Calculated properties

formula  symmetry  system  measured  functional  remark  result
Ti₄Ni₂In₅  P2/m  -  -  r²SCAN  -  per-atom electron population of the occupied Ti(3d) states 2.9; occupied Ti 3d band centre relative to EF -1.79 eV; per-atom electron population of the occupied Ni(3d) states 8.8; occupied Ni 3d band centre relative to EF -2.60 eV; per-atom electron population of the occupied In(5s) states 1.1; occupied In 5s band centre relative to EF -6.10 eV
ScTa₂C₂  C2/c  -  -  r²SCAN  -  400–700 nm absorption cross section per volume of a sphere in water in the small-particle limit 17 μm²/μm³; 700–1350 nm absorption cross section per volume of a sphere in water in the small-particle limit 6.2 μm²/μm³
silver aluminum telluride  I4̄2d  +1.6% uniaxial strain along [110]  unstrained AgAlTe2 (I-42d): volume 29.31 Å³/atom (diffraction)  r²SCAN  -  volume 30.9 Å³/atom
GeSi3  C2/m  -  -  r²SCAN  -  lattice constant a 12.88 angstrom; unit-cell parameter b 3.886 angstrom; unit cell dimension c 6.727 angstrom; mass density 3.141 g/cm3; average nearest-neighbour interatomic distance 2.363 angstrom; β (conventional cell) 100.0 °
C₉H₁₇NO₆  P2₁  -  -  r2SCAN+rVV10  -  hydrostatic pressure coefficient of the energy gap -56.1 meV/GPa; calculated volume deformation potential of the band gap aV 1.12 eV; calculated volume deformation potential of the minimum direct band gap 1.14 eV; bulk modulus 20.0 GPa
PaBC  Cmcm  -  -  r²SCAN  -  elastic shear modulus 145 GPa; elastic modulus 357 GPa
lead phosphate  C2/c  -  -  r²SCAN  -  mean phonon frequency ⟨ω⟩ for Pb atoms 74 1/cm; mean phonon frequency ⟨ω⟩ for P atoms 618 1/cm; mean phonon frequency ⟨ω⟩ for O atoms 459 1/cm
CaNiSn₂  Cmcm  (1 0 0) surface, CaNiSn₂ termination above CaNiSn₂  -  r²SCAN  -  work function φ 3.97 eV
Li₂MnSnBr₆  R3  -  -  r2SCAN+U+rVV10  -  E_above_hull 40 meV per atom; mass density 4.21 g/cm3; ΔHf (incl. SOC) -1.275 eV per atom
B₂AsN  P4̄m2  +1.5% biaxial strain in the (001) plane, other dimensions held  -  HSE  -  lowest ω_opt(Γ) (< 0 if imaginary) 330.2 1/cm
D024 TiNi₃  -  holes  -  r2SCAN + spin-orbit coupling  The undoped crystal's own electrons and holes change the coefficient by 10 μV/K or more up to 10²¹ per cm³ at 300 K, up to 10²¹ at 600 K and up to 10²¹ at 900 K, and the second set's often at heavier doping and lower temperature too. Those values, of which some even have their sign reversed, hang on the overlap, and on giving electrons and holes the same relaxation time  maximum power factor per unit relaxation time (PF/τ) at 600 K 1.1 ×10¹⁰ W/(m K² s)
C₁₄H₉BrN₂O₂  P2₁  -  -  r2SCAN+rVV10  -  E_above_hull 322 meV per atom; cohesive energy of the solid 5.27 eV per atom; mass density 1.79 g/cm3
La₂ZnSnBi₃  P4̄m2  -  -  r2SCAN+rVV10  -  wavelength of the dip in reflectivity 690 nm; reflectance at the dip 41 %
MgGaAlTe₄  I4̄  -  -  r2SCAN+rVV10  -  Ga NQCC (absolute value) 1.86 MHz; highest NQR transition frequency for Ga 0.928 MHz; Vzz(Al) 0.43 ×10²¹ V/m²; EFG asymmetry parameter η at the Al site 0.00; Al NQCC (absolute value) 1.52 MHz; highest NQR transition frequency for Al 0.456 MHz
V₃MoMn₄  Pmmm  -  -  r²SCAN  -  average interband ε₂ between 800 and 2500 nm 28
B8 aluminum phosphide  -  -  -  r²SCAN  -  averaged Al self-IFC 106 N/m; averaged P self-IFC 146 N/m
K₃NaMg₂Si₂O₈  Pca2₁  -  -  r2SCAN+rVV10  -  calculated band gap 4.84 eV
V2SnC MAX phase  P63/mmc  compare: mixture  -  GGA-PBEsol  -  volume calculated with the PBEsol functional 13.17 Å³/atom; PBEsol formation enthalpy ΔHf at 0 K -0.423 eV per atom; largest magnetic moment on any atom in GGA-PBEsol 0.00 Bohr magnetons
In2SnS  I-42d  +2.25% uniaxial strain along [110]  -  GGA-PBEsol  without LO-TO splitting  highest optical phonon frequency at Γ 226 1/cm
paraelectric cesium dihydrogen phosphate  -  -  formation enthalpy -374 kcal/mol (298 K)  BEEF-vdW  -  formation energy from the elements -1.80 eV per atom
Mg₃Ir₃CuGa₂  P6̄2m  -  -  r²SCAN  -  unscreened plasma energy of the conduction electrons 5.08 eV; unscreened plasma energy (minimum over polarisation directions) 4.73 eV; energy of the lowest plasmon mode 14.71 eV; Q_LSP (−ε′/ε″) at 633 nm 0.30; solar absorptance αs (opaque) 42 %; visible transmittance T_vis at a film thickness of 10 nm 36 %
amorphous 65.6ZrO₂–30.2SiO₂–4.2Y₂O₃ (mol%)  -  -  -  r2SCAN+rVV10  a learned potential made the glass; this method failed its lab check; its conductivities tend to be low  thermal conductivity at 600 K from Allen-Feldman theory 1.01 W m⁻¹ K⁻¹
AgHg₂GaS₄  I4̄2m  -  -  r²SCAN  -  elastic shear modulus 17 GPa; elastic modulus 46 GPa
Mg2OSe  Pmmn  Se vacancy  -  r2SCAN with HSE06 band edges  -  zero-phonon energy for electron capture at a centre of charge +2 1.85 eV; dFC (electron capture, initial charge state +2) 0.68 eV; average phonon energy for electron capture in charge state +2 40 meV; lower-bound estimate of the Huang–Rhys parameter S for electron trapping in charge state +2 16.9; classical barrier for electron capture by multiphonon emission at a center of charge +2 0.50 eV; free-to-bound emission peak (radiative electron capture, initial q = +2) 1.17 eV
Mn₃Ge  P6₃/mmc  -  -  PBEsol+DMFT  -  largest paramagnetic-state d-shell local moment at long times 1.544 Bohr magnetons; largest instantaneous d-electron local moment 2.429 Bohr magnetons; m*/m_band 3.628
MoNiPd₄  P2/m  -  -  r²SCAN  -  density of states at the Fermi level 0.83 per eV per atom
Ca₂CrP₃  P1̄  -2% biaxial strain in the (001) plane  -  HSE  -  mean density of states in a window of roughly ±0.4 eV centred on EF 0.183 states/eV per atom; energy relative to the unstrained structure 4.688 meV per atom; mean biaxial stress (tension positive) -1.867 GPa
SrMgCdH₆  P312  -  -  r²SCAN  -  static dielectric constant κ 17.4
rhombohedral arsenic telluride  -  -  As2Te3 (amorphous): optical gap 0.83 eV (298 K, Tauc gap); As2Te3 (monoclinic, C2/m): band gap 1.0 eV (0 K)  HSE  -  calculated Eg^dir 0.56 eV; bandgap calculated with spin–orbit coupling (SOC) 0.40 eV; calculated min. direct gap (incl. SOC) 0.42 eV
Mg4AuHg  Pmc21  -  -  r²SCAN  -  volume 19.7 Å³/atom
SrHfP₂O₈  C2/m  substitutional Ge on the P site (Ge_P), 1 in 6  -  HSE  -  lattice constant a 8.556 angstrom; unit-cell parameter b 5.383 angstrom; unit cell dimension c 7.483 angstrom; average distance from the dopant site to its 4 nearest neighbors 1.747 angstrom; atomic volume change ΔΩ/Ω0 1.994 %
Cu₂ZrTe₃  C2/m  vacant Cu site (Va_Cu), site 4i at 0.29 0 0.58, in the growth that favours it most  -  r2SCAN+rVV10 with HSE06 band edges  -  formation energy (charge 0, Fermi level at VBM) 0.17 eV; formation energy (charge -1, Fermi level at VBM) 0.19 eV